Computed values

crystal, symmetry, system, measured, functional, volume [Å³/atom]
tetragonal NaAgCu2F8, "I-4, tetragonal", -, -, r2SCAN+U, 12.3
tetragonal TaF4, "I4/mmm, tetragonal", under biaxial strain of -2% in the (001) plane, -, r2SCAN+rVV10+SOC, 12.2
monoclinic C12H10Cl2N2S2, "P2_1/c, monoclinic", -, -, r2SCAN+rVV10, 12.1
orthorhombic YTiNO2, "I2_12_12_1, orthorhombic", -, -, MACE-MPA-0 (machine-learned potential), 11.9
orthorhombic BaMn2Pb2, "Fmmm, orthorhombic", -, -, DFT-HSE06, 29.5
Hf2FeAg, P4/mmm, -, -, DFT-r2SCAN, 17.8
face-centered tetragonal In, -, -, volume 26.14 Å³/atom (diffraction), DFT-PBEsol, 25.5
orthorhombic YRhAl4, "Cmcm, orthorhombic", -, -, DFT-r2SCAN, 18.0
cubic Kr, "Fm-3m, cubic", under an applied pressure of 6 GPa, -, r2SCAN+D3(BJ), 30.1
CdIn2GeN4, I-42m, -, -, DFT-r2SCAN, 14.3
K6Tl2Sb3, C2/c, -, volume 36.89 Å³/atom (diffraction), r2SCAN+rVV10, 36.5
SrNi2IrGa4, R-3m, -, -, DFT-r2SCAN, 17.2
cubic SrPt2, "Fd-3m, cubic", -, -, optPBE-vdW, 20.6
rhombohedral Nb8CuNi3Pt12, "R-3m, rhombohedral", -, -, DFT-r2SCAN, 15.6
β-Ga2O3, C2/m, -0.8% uniaxial strain along [100], "unstrained Ga2O3 (C2/m): volume 10.44 Å³/atom (273 K, diffraction)", PET-MAD-S 1.6 (machine-learned potential), 10.5
trigonal K2BaMnV2O8, "P-3m1, trigonal", under biaxial strain of -2% in the (11-20) plane, "unstrained K2BaMnV2O8 (P-3m1): volume 15.02 Å³/atom (293 K, diffraction)", DFT-PBEsol, 14.1